Measured properties

Task: give the experimental result for Ti5P3 (Mn5Si3 type, P63/mcm, Z = 2, powder).
Answer: volume of the conventional unit cell 230.6 Å³

Q: What volume of the conventional unit cell has been measured for Yb3Al5O12 (Ia-3d, Z = 8, 293 K, diffraction)?
A: 1697 Å³.

Task: give the experimental result for MgTl (CsCl type, Pm-3m, 2 atoms per cell, 298 K).
Answer: volume of the conventional unit cell 48.23 Å³

Q: What volume of the conventional unit cell has been measured for Na6Cu9P8O32 (P-1, Z = 1, diffraction)?
A: 627 Å³.

Q: What volume of the conventional unit cell has been measured for Ca3Pd4Bi8 (orthorhombic Ca3Pd4Bi8 type, Pbam, 30 atoms per cell, single crystal, 300 K, single-crystal XRD)?
A: 768.4 Å³.

Task: give the experimental result for KAgF4 (KBrF4 type, I4/mcm, Z = 4, X-ray powder diffraction).
Answer: volume of the conventional unit cell 388.1 Å³

Task: give the experimental result for Ag5Zn8 (cubic, I-43m, Z = 4).
Answer: volume of the conventional unit cell 817.1 Å³

Q: What volume of the conventional unit cell has been measured for NH18Si2C6AsCl2 (P-1, Z = 2, 173 K, diffraction)?
A: 708.8 Å³.

Q: What volume of the conventional unit cell has been measured for Na6MnSe4 (P63mc, 22 atoms per cell)?
A: 557.7 Å³.

Task: give the experimental result for KTi3Si2P6O25 (P-31c, Z = 2, diffraction).
Answer: volume of the conventional unit cell 1008 Å³

Q: What volume of the conventional unit cell has been measured for BeTe (sphalerite, F-43m, 8 atoms per cell)?
A: 176.6 Å³.

Q: What volume of the conventional unit cell has been measured for BaTiF6 (BaSiF6 type, R-3m, hexagonal axes, Z = 3)?
A: 340.9 Å³.

Task: give the experimental result for CsBePO4 (Pnma, Z = 4, diffraction).
Answer: volume of the conventional unit cell 396.3 Å³

Q: What volume of the conventional unit cell has been measured for Tl4SnTe3 (I4/mcm, 32 atoms per cell, diffraction)?
A: 1019 Å³.

Task: give the experimental result for NpCo2 (Fd-3m, 24 atoms per cell, powder diffraction).
Answer: volume of the conventional unit cell 349.4 Å³

Q: What volume of the conventional unit cell has been measured for YbB12 (Fm-3m, 52 atoms per cell, 88 K, diffraction)?
A: 415.1 Å³.

Task: give the experimental result for Th2Pd (I4/mcm, Z = 4, diffraction).
Answer: volume of the conventional unit cell 317.8 Å³

Task: give the experimental result for Th (fcc, Fm-3m, 4 atoms per cell).
Answer: volume of the conventional unit cell 130.3 Å³

Task: give the experimental result for Bi6Te2O15 (Pnma, Z = 4, diffraction).
Answer: volume of the conventional unit cell 1313 Å³

Task: give the experimental result for Zn2Ge3O8 (P4332, Z = 4, diffraction).
Answer: volume of the conventional unit cell 554 Å³

Task: give the experimental result for Na2CaP4O12 (P4/nbm, 38 atoms per cell, diffraction).
Answer: volume of the conventional unit cell 449.4 Å³

Task: give the experimental result for CuHo3SiSe7 (hexagonal, P63, Z = 2).
Answer: volume of the conventional unit cell 539.7 Å³

Task: give the experimental result for Rb3Mn2Cl7 (I4/mmm, Z = 2, diffraction).
Answer: volume of the conventional unit cell 677.1 Å³

Task: give the experimental result for C10H24Cl4CuN4S2 (P-1, Z = 1, 293 K, diffraction).
Answer: volume of the conventional unit cell 482.4 Å³

Task: give the experimental result for SnSe (orthorhombic Pnma layered, Pnma, Z = 4, ceramic, 300 K, Pnma setting, XRD).
Answer: volume of the conventional unit cell 211.1 Å³

Task: give the experimental result for C10H8CdCl2N2 (Pban, Z = 2, 293 K, diffraction).
Answer: volume of the conventional unit cell 535.2 Å³

Q: What volume of the conventional unit cell has been measured for RbReO4 (scheelite type, I41/a, 24 atoms per cell)?
A: 443.8 Å³.

Task: give the experimental result for ZrRh3 (Cu3Au-type, Pm-3m, Z = 1, zirconium-rich limit of homogeneity range).
Answer: volume of the conventional unit cell 60.61 Å³

Q: What volume of the conventional unit cell has been measured for AlAs (sphalerite, F-43m, Z = 4, 298 K)?
A: 181.5 Å³.

Task: give the experimental result for KAu5 (P6/mmm, 6 atoms per cell, diffraction).
Answer: volume of the conventional unit cell 124.5 Å³

Task: give the experimental result for GaSbH9C3Cl3 (Pnma, 68 atoms per cell, 173 K, diffraction).
Answer: volume of the conventional unit cell 983.7 Å³

Q: What volume of the conventional unit cell has been measured for NiTiO3 (R-3, hexagonal axes, Z = 6)?
A: 302.2 Å³.